{"formula": "Pt3Zr (Ni3Ti type (D0_24), P63/mmc, Z = 4)", "source": "measured", "conventional cell volume [Å³]": 252.4}